Task: estimate the r²SCAN+rVV10 result for the bismuth gold telluride BiAuTe2 in R-3m, No. 166.
Answer: modulus of rigidity (G) 16 GPa and tensile modulus 45 GPa

Task: estimate the Tersoff (force field) result for 2H-Si0.5Ge0.5 (ε_[11-20] = +2.4%, uniaxial).
Answer: energy relative to the unstrained structure 5.518 meV atom⁻¹ and applied uniaxial stress (σ > 0 for tension) 3.486 GPa

Q: What does r2SCAN give for the tantalum ruthenium phosphide TaRuP in F-43m, No. 216?
A: The calculated density is 10.55 g/cm^3, the E_compound − E_competing phases is 223 meV atom⁻¹ and the cohesive energy Ec is 6.50 eV atom⁻¹.

Q: What does PBE give for the titanium carbide Ti3C in P-3m1, No. 164?
A: The calculated density is 4.49 g/cm^3, the E_compound − E_competing phases is 58 meV atom⁻¹, the cohesive energy Ec is 6.37 eV atom⁻¹ and the electronic density of states at the Fermi level N(EF) is 0.83 per eV per atom.

Q: What does r2SCAN give for the strontium iridium silicide SrIrSi in P4/nmm, No. 129?
A: The calculated density is 6.91 g/cm^3, the cohesive energy Ec is 5.35 eV atom⁻¹ and the electronic density of states at the Fermi level N(EF) is 0.447 per eV per atom.

Task: estimate the GFN1-xTB (tight binding) result for α-Ti (under biaxial strain of +1.5% in the (0001) plane).
Answer: energy relative to the unstrained structure 7.797 meV atom⁻¹ and average in-plane normal stress (+ tensile, − compressive) 3.667 GPa

Task: estimate the r²SCAN+rVV10 result for the lead vanadium chloride PbV2Cl6 in R3, No. 146.
Answer: calculated density 3.95 g/cm^3, E_compound − E_competing phases 97 meV atom⁻¹ and cohesive energy Ec 3.89 eV atom⁻¹

Q: What does the Wannier-Mott model (on r²SCAN's masses and permittivity) give for CuGaGeSiAs4 in I-4, No. 82?
A: The exciton Bohr radius (Wannier-Mott model) is 233.6 Å and the Wannier–Mott exciton Rydberg energy Ry* is 0.002 eV.

Q: What does an optimally tuned hybrid with spin-orbit coupling give for KSbBr2Cl2 in P2/c, No. 13?
A: The computed energy gap is 4.45 eV.

Q: What does r2SCAN give for Hf2ZrB6 in P63/mmc?
A: The average volume per atom is 10.0 Å³ per atom.

Task: estimate the r2SCAN result for BaRe2O8 in P-3m1.
Answer: calculated density 5.17 g/cm^3, E_compound − E_competing phases 39 meV atom⁻¹ and cohesive energy Ec 5.79 eV atom⁻¹
When BaRe2O8 (phase not stated) is measured, the density is 5.91 g/cm³.

Task: estimate the r2SCAN result for ordered W0.5Mo0.5NiSi in Cmc21, No. 36.
Answer: magnetization M 0.00 Bohr magnetons per atom

Task: estimate the r²SCANh result for the copper magnesium zirconium oxide Cu2MgZrO4 in P2/m, No. 10.
Answer: E_compound − E_competing phases 58 meV atom⁻¹

Q: What does PBEsol give for Ca6As2PI3 in C2/m, No. 12?
A: The bulk modulus B0 is 35 GPa.

Q: What does r2SCAN give for the magnesium beryllium sulfide MgBe4S5 in Cmc21, No. 36?
A: The heat of formation is -1.27 eV atom⁻¹.

Q: What does the study of a defect (r²SCAN+rVV10, against HSE06's band edges) give for a hydrogen interstitial in Tl2SiSe3 in P-1, No. 2?
A: The ΔHf of the defect at EF = E_VBM + Eg/2 in its most favorable growth limit is 1.20 eV.

Task: estimate the PBE+U linear response, Monte Carlo result for RbMnF4 in C2/c (transition: Curie).
Answer: TC (linear response) 40 K

Task: estimate the PET-MAD-S 1.6 (machine-learned potential) result for the tantalum niobium nitride Ta2NbN3 in P-6m2, No. 187 (remark: without LO-TO splitting).
Answer: highest optical phonon frequency at Γ 727 1/cm

Task: estimate the PBEsol+D3(BJ) result for the (11-20) facet of AuAg intermetallic in P-6m2, No. 187 (8.7 Å thick).
Answer: vacuum work function 4.68 eV

Task: estimate the HSE06@PBE result for ordered Mg0.25Zn0.75O in Cm, No. 8 (under biaxial strain of -2.4% in the (100) plane).
Answer: computed energy gap 3.12 eV
Measurements on Mg0.25Zn0.75O (alloy, wurtzite, P63mc) find a band gap of 3.8 eV (film, 300 K, optical absorption).

Task: estimate the VASP (PBEsol) result for Al-doped Si with a dopant concentration of 4×10¹⁴/cm³ and +0.4% strain (remark: the next with an even envelope).
Answer: next-level splitting 27.0 meV

Q: What does HSE06 give for the copper cobalt fluoride CuCoF6 in C2/m, No. 12?
A: The Eg^HSE06 is 3.05 eV.

Task: estimate the PBEsol result for TiRuNiAl intermetallic in P4mm, No. 99.
Answer: Debye characteristic temperature from elastic data 509.9 K

Q: What does r2SCAN give for the sodium titanium vanadium selenide NaTi2VSe4 in C2/m, No. 12?
A: The heat of formation is -1.22 eV atom⁻¹.